formula, symmetry, case, method, remark, result, expt.
Sr2GdCu2RuO8, P4/mmm, -, r²SCAN+U, -, hull distance 28 meV per atom; density 6.68 g/cm³, -
monoclinic CCrNa2O7P, P21/m, -, r²SCAN+U, -, mean Bader charge on sodium atoms 0.90 e; mean Bader charge on chromium atoms 1.92 e; mean Bader charge on carbon atoms 2.37 e; mean Bader charge on phosphorus atoms 3.88 e; mean Bader charge on oxygen atoms -1.43 e, -
hexagonal N2SSc4Zn, P-6m2, -, r²SCAN, -, Vzz(Zn) -10.1 ×10²¹ V/m²; η of the EFG at Zn 0.00; Zn quadrupolar coupling magnitude 29.9 MHz; highest ν_NQR(Zn) 8.97 MHz; Vzz(N) 0.09 ×10²¹ V/m²; η of the EFG at N 0.00, -
tetragonal Ge2Tc2Y, I4/mmm, -, r²SCAN, -, total magnetic moment per atom 0.51 μ_B/atom, -
lanthanum oxychloride (001)–rhodium (111) interface, -, -, r²SCAN+rVV10, -, interface spacing 2.45 angstrom, -
monoclinic AgGe2S6Y, C2/c, -, r²SCAN, -, Vzz(Ag) -13.7 ×10²¹ V/m²; η of the EFG at Ag 0.28; Vzz(Y) -1.61 ×10²¹ V/m²; η of the EFG at Y 0.73; Vzz(Ge) -3.06 ×10²¹ V/m²; η of the EFG at Ge 0.41, -
Ca2YGa3, P4/mmm, -, PET-MAD-S 1.6 (machine-learned potential), -, lowest zone-center optical phonon frequency (negative if imaginary) 81.85 cm⁻¹, -
tetragonal Hf3Pd, P4/mmm, -, r²SCAN, -, Vzz(Pd) -4.66 ×10²¹ V/m²; η of the EFG at Pd 0.00; Pd quadrupolar coupling magnitude 74.4 MHz; highest ν_NQR(Pd) 22.3 MHz, -
orthorhombic BaO9Ti4, Pmmn, "F_O, site 4e at 0.25 0.6 0.94", r²SCAN with HSE06 band edges, further charges may be stable, ZPL energy for hole capture by the 0 charge state 3.78 eV; relaxation energy for hole capture in charge state 0 0.84 eV; average vibrational quantum for hole capture by a center of charge 0 84 meV; lower-bound estimate of the Huang–Rhys parameter S for hole trapping in charge state 0 10.0; classical barrier for nonradiative hole capture in charge state 0 2.57 eV; peak emission energy Eem for hole capture at charge 0 (if radiative) 2.94 eV, -
alpha-SeSn, Pnma, -, HSE06, -, calculated E_gap 1.04 eV, "band gap 0.86 eV (orthorhombic Pnma layered, 300 K, earlier reports)"
orthorhombic PSc4Se3, Cmmm, -, r²SCAN, -, average volume per atom 20.0 Å³ per atom, -
tetragonal Cu4Y3Zr, P4/mmm, -, r²SCAN, -, average volume per atom 19.9 Å³ per atom, -
rhombohedral GaGeS, R-3m, at 300 K, r²SCAN+rVV10, -, "κL,a 22 W/(m·K); lattice thermal conductivity along [010] 22 W/(m·K); κph ∥ c 2.8 W/(m·K)", -
TiV3C2P2, P3m1, -, r²SCAN, -, nearest-neighbour V–C distance 2.07 angstrom; nearest-neighbour Ti–C distance 2.12 angstrom; nearest-neighbour V–P distance 2.41 angstrom, -
rhombohedral B12Be5, R3m, -, SCAN, -, total magnetic moment per atom 0.00 μ_B/atom, -
tetragonal Al6CaZn2, P4/mmm, -, r²SCAN, -, Zn quadrupolar coupling magnitude 11.0 MHz; highest ν_NQR(Zn) 3.30 MHz, -
V4Cr2Si3C3, C2/c, -, r²SCAN, -, V-3d N(EF) per eV per V atom 0.88; Cr-3d N(EF) per eV per Cr atom 1.08; Si-3p N(EF) per eV per Si atom 0.12; C-2p N(EF) per eV per C atom 0.067, -
rhombohedral Bi2Po2Se, R-3m, -, HISS, -, calculated widest band gap in the vicinity of the Fermi level 0.431 eV; calculated energy separation between the highest filled and lowest empty states 0.431 eV, -
BiS3Sb, -, two-dimensional crystal, LDA, -, E_vac − E_VBM 6.12 eV, -
P-4m2 InGaSb2(001) [zincblende (100)] on F-43m CuI(110), -, -, r²SCAN+rVV10 with HSE06 band edges, -, Ev(InGaSb2) - Ev(CuI) 0.65 eV; Ec(InGaSb2) - Ec(CuI) -1.79 eV, -
orthorhombic BaIrO3, Pnma, -, r²SCAN, -, average volume per atom 14.9 Å³ per atom, BaIrO3 (Pm-3m): volume 13.79 Å³/atom (diffraction)
tetragonal Hf2RuTi, P4/mmm, -, r²SCAN, -, average volume per atom 18.4 Å³ per atom, -
Ag2CdSiSe4, I-42m, -, PBEsol, -, average volume per atom 25.0 Å³ per atom, -
Sr2Pd6BAs, R-3m, -, r²SCAN, -, E_f -0.65 eV atom⁻¹, -
Mg14MnCu, P-6m2, -, r²SCAN, -, D(EF) 0.37 per eV per atom, -
amorphous HfSiO4, -, "V on Hf's site, mean over sites", HSE06, this method failed its lab check; a learned potential made the glass, (+/0) CTL above the VBM 1.84 eV; (+/0) CTL below the CBM 4.10 eV; (0/-) CTL above the VBM 3.18 eV; (0/-) CTL below the CBM 2.76 eV; (-/2-) CTL above the VBM 5.02 eV; (-/2-) CTL below the CBM 0.92 eV, -
NaGaO2, Pna21, Na on Ga's site, r²SCAN with HSE06 band edges, -, (-/2-) CTL above the VBM 3.44 eV; (-/2-) CTL below the CBM 1.22 eV, -
trigonal NbSe5Te3W3, P3m1, -3% uniaxial strain along [0001], optB88-vdW, -, D(E) averaged from about 0.4 eV below to about 0.4 eV above EF 0.252 states/eV per atom, -
orthorhombic BaCaMgPSb, Cmc21, hole transport, HSE06+SOC, -, Seebeck coefficient S at T = 600 K and doping concentration 1e+18 cm⁻³ 585 μV/K; Seebeck coefficient S at T = 600 K and doping concentration 1e+19 cm⁻³ 388 μV/K; Seebeck coefficient S at T = 600 K and doping concentration 1e+20 cm⁻³ 198 μV/K; Seebeck coefficient S at T = 600 K and doping concentration 1e+21 cm⁻³ 69 μV/K, -
orthorhombic Al2O5Ti, Pnma, -, r²SCAN, -, density 3.64 g/cm³; formation energy ΔEcp relative to the most competing phases 89 meV per atom; E_coh 6.48 eV atom⁻¹, Al2O5Ti (Cmcm): density 3.73 g/cm³ (298 K)
tetragonal Eu2O2Te, I4/mmm, -, HSE06, -, calculated Eg (one spin channel) 2.48 eV, -
monoclinic Ca2O8Sn3, C2/m, -2% uniaxial strain along [010], r²SCAN, -, lowest zone-center optical phonon frequency (negative if imaginary) 120.2 cm⁻¹; ε∞ (isotropic average) 3.430; orientationally averaged refractive index in the long-wavelength limit 1.852, -